First-principles data

We ran PBEsol+DMFT on the nickel silicide NiSi in Immm, No. 71 and found that its electronic specific-heat coefficient γ is 3.200 mJ/(mol K²). In experiments on NiSi (Pnma), the Sommerfeld coefficient is 1.73 mJ/(mol K²).
We ran PBEsol+DMFT on the molybdenum vanadium sulfide MoVS4 in Cm, No. 8 and found that its electronic specific-heat coefficient γ is 7.338 mJ/(mol K²).
When TaVSi6C8 in Pm, No. 6 (+1.5% uniaxial strain along [100]) is calculated with PBEsol+DMFT, the electronic specific-heat coefficient γ is 23.47 mJ/(mol K²).
When IrRh2Pt intermetallic in I-4m2, No. 119 is calculated with PBEsol+DMFT, the electronic specific-heat coefficient γ is 13.144 mJ/(mol K²).
We ran PBEsol+DMFT on the lanthanum chromium phosphide LaCr2P2 in I4/mmm, No. 139 and found that its electronic specific-heat coefficient γ is 32.405 mJ/(mol K²).
We ran PBEsol+DMFT on V6ZnHgN in I4/mmm and found that its electronic specific-heat coefficient γ is 23.364 mJ/(mol K²).
When the cobalt germanide CoGe2 in Fm-3m, No. 225 is calculated with PBEsol+DMFT, the electronic specific-heat coefficient γ is 3.531 mJ/(mol K²).
When FeZn6 in Fm-3m (+1% biaxial strain in the (111) plane) is calculated with PBEsol+DMFT, the electronic specific-heat coefficient γ is 14.154 mJ/(mol K²).
We ran PBEsol+DMFT on Ti2AlN MAX phase (+1.6% uniaxial strain along [0001]) and found that its electronic specific-heat coefficient γ is 5.068 mJ/(mol K²). Experiment gives unstrained Ti2AlN (MAX phase, P63/mmc) a Sommerfeld coefficient of 5.92 mJ/(mol K²) (low-temperature heat capacity).
We ran PBEsol+DMFT on Ni3Pd intermetallic in I4/mmm, No. 139 and found that its electronic specific-heat coefficient γ is 104.36 mJ/(mol K²).
We ran PBEsol+DMFT on Ti5Al4 intermetallic in P6_3/mcm, No. 193 (on the lattice of Zr5Al4) and found that its electronic specific-heat coefficient γ is 44.649 mJ/(mol K²).
When the aluminum niobium gallium antimonide AlNb2GaSb2 in P-4m2, No. 115 is calculated with PBEsol+DMFT, the electronic specific-heat coefficient γ is 7.620 mJ/(mol K²).
When the palladium platinum silver oxide Pd2PtAgO6 in Cmmm, No. 65 is calculated with PBEsol+DMFT, the electronic specific-heat coefficient γ is 13.20 mJ/(mol K²).
We ran PBEsol+DMFT on Zr3Co2Cu3 in P-62m (-1.5% uniaxial strain along [0001]) and found that its electronic specific-heat coefficient γ is 20.560 mJ/(mol K²).
When TiInSeS in R3m (on the lattice of ZrInSeS) is calculated with PBEsol+DMFT, the electronic specific-heat coefficient γ is 9.156 mJ/(mol K²).
We ran PBEsol+DMFT on Co2AgAl4 intermetallic in R3m, No. 160 and found that its electronic specific-heat coefficient γ is 22.988 mJ/(mol K²).
When Co3Pb intermetallic in Cmcm, No. 63 is calculated with PBEsol+DMFT, the electronic specific-heat coefficient γ is 61.04 mJ/(mol K²).
We ran PBEsol+DMFT on a (110)-oriented surface of Pt3Ni7 intermetallic in Pmm2, No. 25 (4.2 Å film) and found that its electronic specific-heat coefficient γ is 204.4 mJ/(mol K²).
We ran PBEsol+DMFT on NbCo7 in Fm-3m and found that its electronic specific-heat coefficient γ is 59.792 mJ/(mol K²).
When RuAl3 intermetallic in Cmcm, No. 63 is calculated with PBEsol+DMFT, the electronic specific-heat coefficient γ is 4.564 mJ/(mol K²).
When the zirconium niobium nitride ZrNbN in P4/nmm, No. 129 is calculated with PBEsol+DMFT, the electronic specific-heat coefficient γ is 3.963 mJ/(mol K²).
We ran PBEsol+DMFT on Co2Mg3 intermetallic in P-3m1, No. 164 (on the lattice of Co2In3) and found that its electronic specific-heat coefficient γ is 37.225 mJ/(mol K²).
When the tantalum vanadium nitride Ta5V3N6 in C2/m, No. 12 is calculated with PBEsol+DMFT, the electronic specific-heat coefficient γ is 22.06 mJ/(mol K²).
We ran PBEsol+DMFT on a (110)-oriented surface of Ti2CoZn intermetallic in P4/mmm, No. 123 (8.5 Å film) and found that its electronic specific-heat coefficient γ is 16.600 mJ/(mol K²).